Formula	Symmetry	System	experiment	Method	V/N [Å3/atom]
Li₂CP₂	I4/mmm, tetragonal	-	-	WC	23.9
galena (PbS)	Fm-3m	-1.5% biaxial strain in the (111) plane	unstrained PbS (Fm-3m): volume 26.06 Å³/atom (250 K, diffraction)	WC	25.8
TlBiO₂	C2/c, monoclinic	-	-	DFT (PBE)	24.6
NaMgSb	P4/nmm, tetragonal	-	volume 27.57 Å³/atom (diffraction)	PET-OMAD-S (machine-learned potential)	27.0
B2 ruthenium monoaluminide	-	uniaxially strained by +1.6% along [110]	unstrained RuAl (Pm-3m): volume 13.39 Å³/atom (diffraction)	r2SCAN meta-GGA	13.4
boron nitride	Fmm2, orthorhombic	+0.5% (010) biaxial strain	unstrained BN (F-43m): volume 5.91 Å³/atom (diffraction)	vdW-DF-cx	8.8
HgAlGaS₄	I4̄, tetragonal	-	-	DFT (PBEsol)	22.1
TlCl₂	I4̄2m, tetragonal	-	-	r2SCAN+rVV10	32.5
CdZnS₂	Pmc2₁, orthorhombic	-	-	r2SCANh	22.3
lithia	Fm3̄m, cubic	+1.2% (111) biaxial strain	unstrained Li2O (Fm-3m): volume 8.22 Å³/atom (diffraction)	r2SCAN meta-GGA	8.1
Ba₂LuGaO₅	Cmcm, orthorhombic	-	-	HSE06 hybrid DFT	16.3
beta1-Cu₃Al	-	+2.4% (001) biaxial strain	-	EAM (force field)	11.5
W₂Ge₃	I4/mmm, tetragonal	-	-	PET-OMAD-S (machine-learned potential)	15.0
CsAuHg	Imm2, orthorhombic	-	-	r2SCAN+rVV10	30.7
RbBi₂IF₆	C2, monoclinic	-	-	r2SCAN+rVV10	18.8
NaCaLaTe₃	Imm2, orthorhombic	-	-	r2SCAN meta-GGA	34.0
C54-titanium disilicide	-	uniaxially strained by -1.5% along [010]	unstrained TiSi2 (Fddd): volume 14.14 Å³/atom (diffraction)	DFT-LDA	13.4
Ca₂La₂InI₅	C2/m, monoclinic	-	-	optB86b-vdW	39.1
LuOF	R-3m	-	-	DFT (PBEsol)	12.3
2H-tungsten(IV) selenide	-	-	volume 20.15 Å³/atom (diffraction)	rev-vdW-DF2	20.6
rock-salt calcium monotelluride	Fm3̄m, cubic	-	volume 31.93 Å³/atom (diffraction)	DFT (PBE)	32.7
GaAlP₂	P3m1, trigonal	uniaxially strained by +1% along [0001]	-	DFT (PBE)	21.0
MgEr2Ni2	P4/mbm	-	-	DFT (PBE)	19.6
SrCa₂Pt	Cmcm, orthorhombic	-	-	r2SCAN meta-GGA	33.0
K₅InO₄	Pmmn, orthorhombic	-	-	r2SCAN meta-GGA	21.0
trichromium tetroxide	I4₁/amd, tetragonal	-	-	r2SCAN meta-GGA	10.3
antifluorite dirubidium oxide	-	-	volume 25.52 Å³/atom (diffraction)	r2SCAN+rVV10	25.0
SrAuZn	Pnma, orthorhombic	-	-	r2SCAN+rVV10	23.1
Rb2Bi2S3F2	C2/m	-	-	r2SCAN+rVV10	24.7
Tl₃OI	Pnma, orthorhombic	-	-	r2SCAN+rVV10	31.3
IrCu	P4/mmm, tetragonal	-	-	DFT (PBE)	13.5
Lu₄BiO₄I	Cmmm, orthorhombic	-	-	r2SCAN meta-GGA	18.6